Q: What does DFT (PBE) give for sodium nitrite (Imm2)?
A: The V/N is 14.3 A^3/atom.
Experiment gives NaNO2 (Imm2) a volume of 13.83 Å³/atom (diffraction).

Q: What does DFT (PBE) give for the barium calcium titanium oxide BaCaTi2O6 (P4mm) (+1% (001) biaxial strain)?
A: The a is 5.588 Å, the unit-cell edge length c is 4.156 Å, the crystal density is 4.724 g cm⁻³, the mean nearest-neighbour distance is 2.033 Å, the shortest bond length from Ca to its first coordination sphere is 2.403 Å and the longest Ca–X distance (X = first-shell neighbor) is 2.403 Å.

Q: What does r2SCAN meta-GGA give for the hafnium niobium germanide HfNb2Ge2 (P4/mbm)?
A: The shear modulus μ is 107 GPa and the Young's modulus of elasticity is 267 GPa.

Task: estimate the DFT (PBEsol) result for zinc-blende gallium antimonide (F-43m).
Answer: G_VRH 30.74 GPa, Hill-averaged Young's modulus 76.89 GPa, C11 80.59 GPa, C12 36.86 GPa, C44 38.61 GPa and Hill-averaged Poisson ratio 0.251
As measured, GaSb (F-43m) has a shear modulus of 34 GPa (polycrystal, 298 K), a Young's modulus of 76 GPa (cubic, 298 K), a C11 of 89.7 GPa (302 K, ultrasonic pulse-echo), a C12 of 40.2 GPa (zincblende, 300 K), a C44 of 43.2 GPa (ZnS type, single crystal, adiabatic) and a Poisson's ratio of 0.248 (isotropic average of measured elastic constants).

Q: What does r2SCAN+rVV10 give for the magnesium zirconium iodide MgZr2I6 (P-3m1)?
A: The formation energy is -1.06 eV per atom.

Task: estimate the DFT (PBE) result for the thulium platinum silicide TmPt2Si2 (P4/nmm).
Answer: bulk modulus K 158 GPa

Task: estimate the PET-OMAD-S (machine-learned potential) result for BiBPAs (R3m).
Answer: lowest q = 0 optical phonon frequency ν_opt (minus sign if imaginary) 56.12 1/cm

Q: What does r2SCAN+U+rVV10 give for ordered WI1.5Br1.5 (P-62m)?
A: The formation energy is -0.42 eV per atom.

Task: estimate the DFT (PBEsol) result for Au3Bi2 (P-3m1) (remark: doubtful: it includes the strain energy of another functional's geometry).
Answer: formation energy 0.04 eV per atom

Task: estimate the r2SCAN meta-GGA result for the rubidium tantalum oxide Rb3TaO4 (Pmmn).
Answer: magnetic moment per atom 0.00 μ_B/atom

Q: What does MACE-MPA-0+D3(BJ) (machine-learned potential) give for a sheet of Sn3ZnO4 (Amm2) (2 layers)?
A: The cleaving energy is 0.50 J/m^2.

Task: estimate the DFT (PBEsol) result for NaTl-type GaLi.
Answer: G_VRH 32.09 GPa, Hill-averaged Young's modulus 78.74 GPa, C11 69.52 GPa, C12 37.29 GPa, C44 50.75 GPa and Hill-averaged Poisson ratio 0.227

Q: What does r2SCAN+U give for iron(II) titanate (Cmcm)?
A: The V/N is 9.9 A^3/atom.
In experiments on FeTiO3 (R-3), the volume is 10.53 Å³/atom (diffraction).

Q: What does PBE0 give for BeCO3 (Ama2)?
A: The V/N is 10.2 A^3/atom.

Task: estimate the DFT (PBE) result for LaHF2 (Fm-3m) (spin-restricted).
Answer: V/N 12.5 A^3/atom

Task: estimate the r2SCAN+D3(BJ) result for a sheet of Hf2TiSe6 (C2/m) (2 layers).
Answer: cleaving energy 0.37 J/m^2

Q: What does r2SCAN meta-GGA give for LuThNbO6 (Imm2)?
A: The crystal density is 9.05 g cm⁻³, the ΔE vs. competing phases is 206 meV per atom and the atomization energy per atom is 7.23 eV per atom.

Task: estimate the HSE06 hybrid DFT result for Sn3SeS2 (P21/c).
Answer: computed Eg^dir 1.37 eV and computed band gap in the presence of spin-orbit coupling 1.29 eV

Q: What does r2SCAN, of the electrons alone, at long wavelengths give for BiSr2SbO6 (P21/c)?
A: The refraction index is 2.152 and the birefringence is 0.020.

Q: What does r2SCAN meta-GGA give for KBa (P-3m1)?
A: The V/N is 71.9 A^3/atom.

Task: estimate the r2SCAN+rVV10 result for the lithium barium phosphide LiBaP (P4/nmm).
Answer: crystal density 3.99 g cm⁻³, ΔE vs. competing phases -43 meV per atom and atomization energy per atom 3.58 eV per atom

Q: What does r2SCAN meta-GGA give for intermetallic LiRh2Pb (Fm-3m)?
A: The crystal density is 11.33 g cm⁻³, the atomization energy per atom is 4.09 eV per atom and the density of states at the Fermi energy is 0.34 per eV per atom.

Task: estimate the DFT (PBEsol) result for InAl2P2Sb (P3m1).
Answer: D(E) averaged from about 0.2 eV below to about 0.2 eV above EF 0.156 states/eV per atom, G_VRH 25.87 GPa, Hill-averaged Young's modulus 68.17 GPa, C11 95.56 GPa, C12 41.90 GPa and C13 40.82 GPa

Q: What does DFT (PBE) give for the gallium zirconium nitride Ga2Zr3N4 (R-3m)?
A: The formation energy is -1.13 eV per atom.